Task: estimate the r2SCAN+rVV10 result for Na2CuIn3Hf3S12 in #2.
Answer: bulk modulus 48 GPa

Q: What does r2SCAN+rVV10 give for C10H24AlN3 in #2?
A: The bulk modulus is 12 GPa.

Q: What does r2SCAN give for ZnPdF4 in C2/c?
A: The bulk modulus is 96 GPa.

Task: estimate the r2SCAN+rVV10 result for C26H20Eu2N4O18 in P-1.
Answer: bulk modulus 22 GPa

Q: What does PBEsol give for Zn3P2O8 in #2?
A: The bulk modulus is 81 GPa.

Q: What does PBEsol give for Ba4Sn2Bi5 intermetallic in #10?
A: The bulk modulus is 36 GPa.

Task: estimate the AM05 result for Mn3Sn intermetallic in #194.
Answer: bulk modulus 169 GPa
Experimentally, Mn3Sn (P63/mmc) has a bulk modulus of 64.5 GPa (hexagonal kagome, antiferromagnetic, single crystal, 300 K, resonant ultrasound spectroscopy).

Q: What does r2SCAN+rVV10 give for the vanadium molybdenum telluride VMoTe4 in #187?
A: The bulk modulus is 37 GPa.

Task: estimate the r2SCAN result for Nb3Fe8Ga in P3m1.
Answer: bulk modulus 160 GPa

Task: estimate the r2SCAN result for the barium niobium oxide Ba3Nb4O12 in #229.
Answer: bulk modulus 192 GPa

Task: estimate the r2SCAN result for VCr2Mn3 in P4/mmm.
Answer: bulk modulus 92 GPa

Task: estimate the r2SCAN+rVV10 result for Ga2AlAsSe3 in #8.
Answer: bulk modulus 47 GPa